Calculated properties

tetragonal NbP(103)/monoclinic Al$_2$O$_3$(100) junction / r2SCAN+rVV10 / minimum distance across the interface d$_{min}$ 2.92 angstrom / interface dipole potential 0.33 eV
Ti$_2$CrSi$_2$ (P4/mbm, No. 127) / r2SCAN + SOC / local orbital moment on Ti for spin quantisation along the a axis -0.007 μ_B
AgGaTe2 (I-42d), at 0.5 GPa / r²SCAN / V/N 30.3 Å^3/atom; vs lab value: AgGaTe2 (I-42d) at ambient pressure: volume = 29.51 Å³/atom (diffraction)
Ti$_6$In$_2$O (10$\bar{1}$0) surface (P$\bar{3}$m1, No. 164), 20.3-Å-thick slab / vdW-DF3-opt2 (remark: doubtful: it includes the strain energy of another functional's geometry) / surface formation energy 1.83 J m-2
copper(I) hydride (P6$_3$mc, No. 186) / HSE06 + SOC / thermoelectric power of the undoped crystal at 900 K with density-of-states scattering -483 μV K⁻¹
CuSn$_3$O$_4$ (P4mm, No. 99) / r2SCAN+rVV10 / formation energy -1.22 eV atom⁻¹
Pt2Cu3Au3 (Immm) / r²SCAN / orbital-resolved DOS at E$_F$ for Pt 5d (eV⁻¹ per Pt atom) 0.51 / orbital-resolved DOS at E$_F$ for Cu 3d (eV⁻¹ per Cu atom) 0.15 / orbital-resolved DOS at E$_F$ for Au 5d (eV⁻¹ per Au atom) 0.14
cubic indium(III) oxide, (111)-plane biaxial strain: +3%, cell clamped out of plane / r²SCAN / lowest zone-center optical phonon frequency (negative if imaginary) 99.04 1/cm / ⟨ε$_∞$⟩ 4.546 / long-wavelength index of refraction (isotropic average) 2.132; vs lab value: unstrained In2O3 (Ia-3): electronic permittivity = 4.5; unstrained In2O3 (cubic, Tl2O3 type, Ia-3): refractive index = 2.08 (at 589.3 nm)
BaRhRuO6 (P312) / r²SCAN / mean net atomic charge of Ba from Bader analysis 1.71 e / mean net atomic charge of Rh from Bader analysis 1.75 e / mean net atomic charge of Ru from Bader analysis 2.18 e / mean net atomic charge of O from Bader analysis -0.94 e
silver aluminum oxide (P6$_3$/mmc, No. 194), point defect Be$_\text{Al}$ / r2SCAN with HSE06 band edges (remark: further charges may be stable) / number of unpaired electrons (q = 0) 1 / number of unpaired electrons (q = -1) 0.00
BiNbSbSe$_6$ (P$\bar{1}$, No. 2) / r2SCAN+rVV10 / formation energy -0.49 eV atom⁻¹
ZrNb4Mo5 (P4/mmm) / r²SCAN / reflectance at 450 nm 55 % / reflectance at 550 nm 55 % / reflectance at 633 nm 58 % / reflectance at 650 nm 59 %
delta-AuSn (P6$_3$/mmc, No. 194) / PET-OMat-S (machine-learned potential) (remark: without LO-TO splitting) / highest-frequency Γ mode without LO–TO splitting 153 1/cm
rubidium ozonide (P2$_1$, No. 4) / r²SCAN / Pugh ratio (K/G) 2.13 / longitudinal speed of sound 3.13 km/s / shear sound velocity 1.68 km/s / average speed of sound 1.88 km/s / Debye temperature θ$_D$ 215 K / κ$_{min}$ 0.53 W m-1 K-1
C$_{16}$H$_{16}$N$_6$O$_8$ (C2, No. 5) / r2SCAN+rVV10 / band gap pressure coefficient -72.9 meV/GPa / computed V(dE_g/dV) 1.16 eV / computed direct band gap deformation potential ∂E$_g$,dir/∂ln V 1.18 eV / hydrostatic bulk modulus 16.0 GPa
V$_4$Mo$_3$Sn (P4/mmm, No. 123) / r²SCAN / average atomic basin volume of vanadium from Bader analysis 11.1 Å^3 / average atomic basin volume of molybdenum from Bader analysis 18.3 Å^3 / average atomic basin volume of tin from Bader analysis 20.6 Å^3